DFT results

ZnNaSO$_4$F (space group C2/c), neutral $\mathrm{V_{Na}}$, 32-atom cell by DFT (PBEsol) → net magnetic moment of the simulation cell (spin only) 1 μB, maximum spin magnetic moment on a single atom 0.054 μB
alpha-Al2O3 (space group R-3c), Ge on Al's site next to N on O's site by HSE06 hybrid DFT → pair binding energy for ($\mathrm{Ge_{Al}}$-$\mathrm{N_{O}}$)[2+] from $\mathrm{Ge_{Al}}$[+] + $\mathrm{N_{O}}$[+] (isolated defects minus complex) -0.06 eV, pair binding energy for ($\mathrm{Ge_{Al}}$-$\mathrm{N_{O}}$)[+] from $\mathrm{Ge_{Al}}$[+] + $\mathrm{N_{O}}$[0] (isolated defects minus complex) 0.40 eV, pair binding energy for ($\mathrm{Ge_{Al}}$-$\mathrm{N_{O}}$)[0] from $\mathrm{Ge_{Al}}$[+] + $\mathrm{N_{O}}$[-] (isolated defects minus complex) 1.37 eV, pair binding energy for ($\mathrm{Ge_{Al}}$-$\mathrm{N_{O}}$)[2-] from $\mathrm{Ge_{Al}}$[-] + $\mathrm{N_{O}}$[-] (isolated defects minus complex) -0.27 eV
Ga$_5$Y$_3$O$_{12}$ garnet by vdW-DF2 → rigidity modulus μ of the isotropic aggregate 76.1 GPa, E (polycrystalline average) 194 GPa, aggregate Poisson's ratio 0.272, second-order elastic constant C$_{11}$ 234 GPa, second-order elastic constant C$_{12}$ 95.0 GPa, second-order elastic constant C$_{13}$ 95.0 GPa [observed: shear modulus = 92 GPa (garnet, single crystal, average from measured elastic constants, Brillouin scattering), Young's modulus = 235 GPa (garnet, single crystal, average from measured elastic constants, Brillouin scattering), Poisson's ratio = 0.28 (garnet, single crystal, average from measured elastic constants, Brillouin scattering), C11 = 290.3 GPa (garnet, single crystal, 300 K), C12 = 117.3 GPa (ultrasonic velocities)]
MnNaSb (space group P4/nmm) by MACE-MPA-0 (machine-learned potential) (remark: not the ground state; without LO-TO splitting) → ω$_{max}$(Γ) 178 cm-1
WTe2 on PtTe2 by HSE06 with r2SCAN's spin-orbit shift → theoretical bandgap of PtTe$_2$ 0.646 eV, theoretical bandgap of WTe$_2$ 1.139 eV
Ca2AgIn5 (space group I4/mmm) by r2SCAN meta-GGA → principal EFG component V$_{zz}$ at the Ca site 0.18 ×10²¹ V/m², EFG asymmetry parameter η at the Ca site 0.63, Ca quadrupolar coupling magnitude 0.176 MHz, highest NQR transition frequency for Ca 0.036 MHz, principal EFG component V$_{zz}$ at the Ag site -2.29 ×10²¹ V/m², EFG asymmetry parameter η at the Ag site 0.00
Cd$_2$Pt$_2$Ba (space group I4/mmm), at 3 GPa by MACE-MPA-0 (machine-learned potential) → average volume per atom 24 A^3/atom
MnCa$_2$O$_3$ (space group Immm) by r2SCAN+U → theoretical direct gap E$_g$^dir 3.48 eV
Rh2P on ZnO(10-10) by r2SCAN meta-GGA → interface energy per unit area 1.47 J m-2
W$_3$Te$_2$Se$_4$ (space group P$\bar{6}$m2), $\mathrm{V_{W}}$, site 1a at 0 0 0 by r2SCAN+rVV10 with HSE06 band edges → (2+/+) defect level above the top of the valence band 0.10 eV, (2+/+) defect level below the bottom of the conduction band 0.99 eV, (+/0) defect level above the top of the valence band 0.41 eV, (+/0) defect level below the bottom of the conduction band 0.68 eV, (0/-) defect level above the top of the valence band 0.75 eV, (0/-) defect level below the bottom of the conduction band 0.34 eV
K2U2HfS6 (space group C2/m) by r2SCAN+rVV10 → average volume per atom 27 A^3/atom
C$_{15}$H$_{24}$Cl$_2$FeN$_{24}$O$_8$ (space group R3) by r2SCAN+rVV10 → energy above the convex hull 527 meV atom⁻¹, atomization energy per atom 4.27 eV/atom, theoretical density 1.87 g/cm³